Computed values

1. Li-Hf-Rh-Pb compound LiHfRhPb (F-43m, No. 216): HSE06 calculated min. direct gap 2.066 eV
2. TlCrVCl$_6$ (thallium chromium vanadium chloride) (P-31c, No. 163): r2SCAN+U+rVV10 NN Cr–Cl separation 2.37 angstrom, NN V–Cl separation 2.48 angstrom, NN Tl–Cl separation 3.14 angstrom
3. Na$_5$NpS$_5$ (sodium neptunium sulfide) (C2/m, No. 12): r2SCAN calculated E$_g$ 0.93 eV
4. La-Ag-In compound La$_3$Ag$_2$In$_7$ (R-3m, No. 166): r2SCAN ⟨q$_{Bader}$⟩(La) 1.28 e, ⟨q$_{Bader}$⟩(Ag) -0.57 e, ⟨q$_{Bader}$⟩(In) -0.38 e
5. zinc-blende MgSe (F-43m), interstitial Mg, in the growth that favours it most: r2SCAN+rVV10 with HSE06 band edges (remark: further charges may be stable) E$_f$(q = +2, E$_F$ = E$_{VBM}$) -3.50 eV
6. orthorhombic barium silicide (Pnma, No. 62), (100)-oriented surface, Ba termination above Si, Ba and 3 Si, from the bulk band edges: r2SCAN surface EA 2.40 eV; vs measured: BaSi2 (Pnma): surface electron affinity 3.2 eV (film)
7. Ba-Zn-Ga compound Ba$_4$ZnGa$_3$ (Pmm2, No. 25): r2SCAN electric field gradient V$_{zz}$ at Zn -8.11 ×10²¹ V/m², EFG asymmetry parameter η at the Zn site 0.19, magnitude of the Zn quadrupole coupling constant 23.9 MHz, highest zero-field quadrupole resonance frequency of the Zn nuclei 7.13 MHz
8. SrThBr$_6$ (strontium thorium bromide) (R-3, No. 148): PET-MAD-S 1.6 (machine-learned potential) Hill-averaged shear modulus G$_H$ 8.22 GPa, E$_{Hill}$ 19.96 GPa, elastic stiffness c11 19.89 GPa, elastic stiffness c12 4.54 GPa, elastic stiffness c13 8.27 GPa, elastic stiffness c33 24.84 GPa
9. LiAc4Ti3O12 (P-1): r2SCAN+U shifted to the HSE06 gap refractive index in the long-wavelength limit 2.27, electronic dielectric constant 5.14, index of refraction at 589 nm 2.37, long-wavelength birefringence 0.122, refractive-index anisotropy at 589 nm 0.884, threshold energy for direct absorption of 1 per micrometer 1.87 eV
10. pyrite platinum diphosphide, temp. 300 K: r2SCAN cubic anharmonicity of the forces at classical thermal amplitudes as a percentage of the harmonic term 10, Γ$_{4ph}$ as a percentage of Γ$_{total}$ for heat-carrying phonons 3, off-diagonal contribution to lattice thermal conductivity in percent 0.00
11. ordered Ge$_{0.5}$Si$_{0.5}$O$_2$ (P-42$_1$m, No. 113), (100) in-plane biaxial strain of +1.6%: HSE06@PBE calculated min. direct gap 4.652 eV
12. NaInS$_2$ (sodium indium sulfide) (P-3m1, No. 164): WC E$_f$ -1.03 eV/atom
13. RaBa$_{12}$O$_6$(O$_2$)$_7$ (I4/mmm, No. 139): r2SCAN shear elastic modulus 38 GPa, E-modulus 96 GPa
14. CuAu2Zn6 (Immm): r2SCAN electric field gradient V$_{zz}$ at Cu 3.03 ×10²¹ V/m², EFG asymmetry parameter η at the Cu site 0.32, magnitude of the Cu quadrupole coupling constant 16.1 MHz, highest zero-field quadrupole resonance frequency of the Cu nuclei 8.19 MHz
15. BiS2 (P21): HSE06 + SOC intrinsic carrier conc. (T = 600 K) 5.6e+15 cm⁻³, intrinsic carrier conc. (T = 900 K) 2.9e+17 cm⁻³
16. Zr-Fe-Ru compound Zr$_2$FeRu (P4/mmm, No. 123): r2SCAN largest sphere-integrated spin magnetic moment 1.66 μB